By experiment, one obtains for HoRhSn (P-62m, 9 atoms per cell, single crystal, single-crystal X-ray diffraction) a unit-cell volume of 185.9 Å³. Measurements on Nb3Si (Pm-3m, 4 atoms per cell, diffraction) yield a unit-cell volume of 75.15 Å³.